{"compound": "Ag2 Fr2 Se4 Zr1", "space_group": "C222, #21", "method": "r2SCAN+rVV10", "cV(298 K) [J g⁻¹ K⁻¹]": 0.203}
{"compound": "Br6 Cu2 Sn1(10-11) surface", "space_group": "R-3, #148", "method": "r2SCAN meta-GGA", "E_surf [J m⁻²]": 0.09}
{"compound": "Fe7 N2 Sn1", "space_group": "P4/mmm, #123", "method": "r2SCAN meta-GGA", "magnetic moment on the tin atom [Bohr magnetons]": -0.06, "magnetic moment on the nitrogen atom [Bohr magnetons]": 0.06}
{"compound": "Ag2 Ge1 Se1 Te2", "space_group": "Cmc21, #36", "method": "r2SCAN meta-GGA", "net magnetic moment μ [μ_B/atom]": 0.00}
{"compound": "Ba1 Mg11 Zn1", "space_group": "C2/m, #12", "method": "r2SCAN meta-GGA", "barium 5d density of states at the Fermi energy per eV per barium atom": 1.09, "zinc 3d density of states at the Fermi energy per eV per zinc atom": 0.003}
{"compound": "Au1 Co2 Si4", "space_group": "R-3m, #166", "method": "r2SCAN meta-GGA", "E_f [eV atom⁻¹]": -0.28}
{"compound": "alpha-PbO2-type MgF2", "system": "neutral Mg monovacancy (VMg), magnesium chemical potential at its upper limit", "method": "r2SCAN meta-GGA", "E_form [eV]": 14.24}
{"compound": "Rh3 Sc1 Y2", "space_group": "P4/mmm, #123", "method": "DFT (PBEsol)", "c33 [GPa]": 174.2, "c44 [GPa]": 44.02, "isotropically averaged Drude plasma energy [eV]": 4.864, "ab-plane unscreened plasma frequency [eV]": 4.750, "free-carrier plasma energy in the c direction [eV]": 5.085, "orientationally averaged ρλ figure of merit [10⁻¹⁶ Ω m²]": 14.03}
{"compound": "B6 O12 Te1 Zn4", "space_group": "I-43m, #217", "method": "r2SCAN meta-GGA", "static dielectric constant κ": 8.1}
{"compound": "Y3Al5O12 garnet", "system": "Y-site Mo (MoY)", "method": "DD-RSH-CAM", "E(0/−) - E_VBM [eV]": 6.48, "E_CBM - E(0/−) [eV]": 1.67}
{"compound": "Ba2 Co2 N1 P2", "space_group": "C2/m, #12", "method": "r2SCAN meta-GGA", "V/N [Å3/atom]": 19.4}
{"compound": "MgNbPd4", "space_group": "C2/m", "method": "r2SCAN meta-GGA", "imaginary part of the interband dielectric function at 3 eV": 19, "imaginary part of the interband dielectric function at 5 eV": 6.1}
{"compound": "Ca3 Pt1 Zn3", "space_group": "C2/m, #12", "method": "r2SCAN meta-GGA", "optical absorption per unit volume of a small spherical particle in water between 400 and 700 nm [μm²/μm³]": 31, "optical absorption per unit volume of a small spherical particle in water between 700 and 1350 nm [μm²/μm³]": 5.6}
{"compound": "B2 I1 N3 Sr2", "space_group": "P21, #4", "method": "a learned potential, on slabs that it relaxed and DFT didn't", "average surface energy of the equilibrium crystal shape from slabs relaxed with a machine-learned potential rather than DFT [J m⁻²]": 0.53, "area fraction of the dominant facet family in the Wulff shape (MLIP-relaxed slabs, no DFT relaxation) [%]": 38, "flatness of the Wulff construction from slabs optimized with a machine-learned interatomic potential and not with DFT": 1.89, "elongation of the equilibrium crystal shape from slabs relaxed with a machine-learned potential rather than DFT": 1.22, "ECS sphericity from MLFF-relaxed slabs without DFT relaxation": 0.82}
{"compound": "FeOCl", "space_group": "Pmmn", "method": "revPBE+D3", "remark": "D3 may have made this false", "E_f [eV atom⁻¹]": -1.04, "experiment": "formation enthalpy -414.2 kJ/mol (powder, 298 K, calorimetry)"}
{"compound": "As2 Mg1 Se6 Zr1", "space_group": "Pc, #7", "method": "r2SCAN+rVV10", "E_f [eV atom⁻¹]": -0.80}